Within HSE06 hybrid DFT, tetragonal AcLiO<sub>4</sub>Ti (I-4, #82) is found to have a volume per atom of 14.2 Å³ per atom.

The (010) surface of Ga3AlN3P (Cm) (8.3 Å film) was studied in rev-vdW-DF2, where its valence band maximum below the vacuum level equals 5.25 eV.

Within r2SCAN meta-GGA, delafossite AgO<sub>2</sub>Yb is found to have a formation energy from the elements of -2.24 eV atom⁻¹.

Within HSE06 hybrid DFT, monoclinic CNNbO<sub>3</sub> (C2, #5) is found to have a computed bandgap energy of 3.36 eV.

tetragonal O<sub>6</sub>Pb<sub>2</sub>TiZr (P4mm, #99) was studied in HSEsol, where its computed bandgap energy equals 3.41 eV.

hexagonal Ca<sub>7</sub>Ru<sub>3</sub> (P6<sub>3</sub>mc, #186) was studied in DFT (PBEsol), where its density equals 3.78 g/cm³ and its N(E<sub>F</sub>) equals 0.67 per eV per atom.

Within DFT (PBEsol), tetragonal AlCuTi<sub>2</sub> (I4/mmm, #139) is found to have a min. optical phonon freq. at Γ (imag. as negative) of 163.9 cm^-1.

hexagonal NSnTi<sub>2</sub> (P6<sub>3</sub>/mmc, #194) was studied in r2SCAN meta-GGA, where its density equals 6.54 g/cm³, its cohesive energy equals 5.51 eV atom⁻¹ and its N(E<sub>F</sub>) equals 0.72 per eV per atom.

orthorhombic LiN<sub>3</sub>Zr<sub>2</sub> (Immm, #71) was studied in r2SCAN, with polar phonons by Feynman's polaron, where its effective mass of the large electron polaron equals 0.443 m0.

tetragonal CCsNSe (P4mm, #99) was studied in r2SCAN+rVV10, where its volume per atom equals 29.3 Å³ per atom.

Within r2SCAN meta-GGA, orthorhombic B<sub>2</sub>Ir<sub>2</sub>Na (Fddd, #70) is found to have a density of 9.99 g/cm³, a ΔE vs. competing phases of -24 meV per atom, a cohesive energy of 5.94 eV atom⁻¹ and a N(E<sub>F</sub>) of 0.22 per eV per atom.

ZnCd3Te4 (P-43m) was studied in PBE0, where its computed bandgap energy equals 2.39 eV.

Within DFT-LDA, rhombohedral N<sub>3</sub>Na (at 5 GPa) is found to have a hole eff. mass (directional harmonic avg.) of 1.854 m0.

As measured, H2O (Cmc21) has a density of 0.92 g/cm³ (ice XI (orthorhombic)). As measured, H2O (hexagonal, P63/mmc) has a cohesive energy of 3.3365 eV per atom (0 K). orthorhombic H<sub>2</sub>O (Cmc2<sub>1</sub>, #36) was studied in r2SCAN+rVV10, where its density equals 1.01 g/cm³, its ΔE vs. competing phases equals -343 meV per atom and its cohesive energy equals 3.57 eV atom⁻¹.

Within r2SCAN meta-GGA, SrAc2Sc2O7 (I4mm) is found to have a density of 7.05 g/cm³ and a cohesive energy of 6.69 eV atom⁻¹.

In experiments on OZn (wurtzite, P63mc) at ambient pressure, the hole mass is 0.59 m_e. OZn (at 6 GPa) was studied in DFT (PBE), where its hole eff. mass (directional harmonic avg.) equals 0.433 m0.

As measured, BaCuS3Sc (Cmcm) has a band gap of 2.06 eV (powder, diffuse reflection spectroscopy). orthorhombic BaCuS<sub>3</sub>Sc (Cmcm, #63) was studied in HSE06 hybrid DFT, where its computed bandgap energy equals 1.77 eV.

Within PET-MAD-S 1.6 (machine-learned potential), NbAlC (P4/nmm) is found to have a min. optical phonon freq. at Γ (imag. as negative) of 148.2 cm^-1.

rhombohedral LuMnNi<sub>3</sub>Rh (R3m, #160) was studied in r2SCAN meta-GGA, where its magnetization M equals 1.03 Bohr magnetons per atom.

When BaCu2S2 (I4/mmm) is measured, the thermal conductivity is 0.6 W/(m K) (polycrystal, 295 K, total thermal conductivity) and the thermal conductivity is 0.86 W/(m K) (polycrystal, 295 K, laser flash). BaCu2S2 (I4/mmm) was studied in PET-OMat-S+D3(BJ) (machine-learned potential), where its direction-averaged lattice contribution to the thermal conductivity at 300 K equals 2.063 W/mK, its lattice contribution to the thermal conductivity normal to the c axis at 300 K equals 2.112 W/mK, its lattice thermal conductivity parallel to c (300 K) equals 1.966 W/mK and its orientation-averaged phonon thermal conductivity at 300 K for isotopically pure material equals 2.072 W/mK.

Within r2SCAN+rVV10, monoclinic Cs<sub>3</sub>F<sub>6</sub>Ga (C2/m, #12) is found to have a computed bandgap energy of 7.00 eV.

rorisite (CaClF) was studied in PBE+D3 (remark: doubtful), where its hole eff. mass (directional harmonic avg.) equals 1.486 m0.

monoclinic Bi<sub>3</sub>Te<sub>10</sub>Tl<sub>5</sub>Tm<sub>2</sub> (P2/m, #10) was studied in r2SCAN+rVV10 (remark: 4f moments left out), where its magnetization M equals 0.00 Bohr magnetons per atom.

Within r2SCAN meta-GGA, rhombohedral F<sub>2</sub>InNa (R-3m, #166) is found to have a volume per atom of 14.8 Å³ per atom.

As substituting for Se in Li3LaCSe (Cm) (1 in 4) was studied in PBE+D3(BJ) (remark: doubtful), where its M<sub>tot</sub> per cell equals 0.006 Bohr magnetons and its largest local spin magnetic moment μ<sub>spin</sub> equals 0.002 Bohr magnetons.

aluminum-doped silicon with a dopant concentration of 10^19.4 cm⁻³, grown at 1200 °C under a hydrogen partial pressure of 10^−3.5 bar was studied in VASP (PBEsol with hybrid band edges), where its log10 p (cm^-3) equals 19.40, its decimal logarithm of the solubility in atoms per cubic centimetre equals 19.59 and its dopant chemical potential relative to saturation equals -0.0844 eV.

rhombohedral CoGe<sub>2</sub>La (R-3m, #166) was studied in r2SCAN meta-GGA, where its volume per atom equals 19.3 Å³ per atom.

Within DFT (PBEsol), ThRhAl (P-62m) is found to have a smallest principal value of the phonon-limited resistivity tensor at 300 K of 26.19 μΩ·cm, a resistivity anisotropy ρ<sub>max</sub>/ρ<sub>min</sub> of 2.03, a phonon contribution to the electrical resistivity at 77 K (Ziman formula) of 7.43 μΩ·cm, a temperature coefficient of the phonon-limited resistivity at 300 K of 0.35 % per K, a Drude relaxation time at 300 K of 11.4 fs and a DFT-PBEsol intraband plasma frequency of 3.30 eV.

tetragonal AlN<sub>2</sub>Sc (P-4m2, #115) was studied in WC, where its computed minimum direct energy gap equals 2.859 eV.

Pb2TiSnO6 (Pmm2) was studied in DFT (PBEsol), where its formation energy from the elements equals -1.94 eV atom⁻¹.

rhombohedral BrFN<sub>2</sub>Th<sub>2</sub> (R3m, #160) was studied in r2SCAN meta-GGA, where its computed direct gap E<sub>g</sub>^dir equals 2.41 eV.

Within r2SCAN meta-GGA, rhombohedral AgBiNa<sub>2</sub> (R3m, #160) is found to have a formation energy from the elements of -0.31 eV atom⁻¹.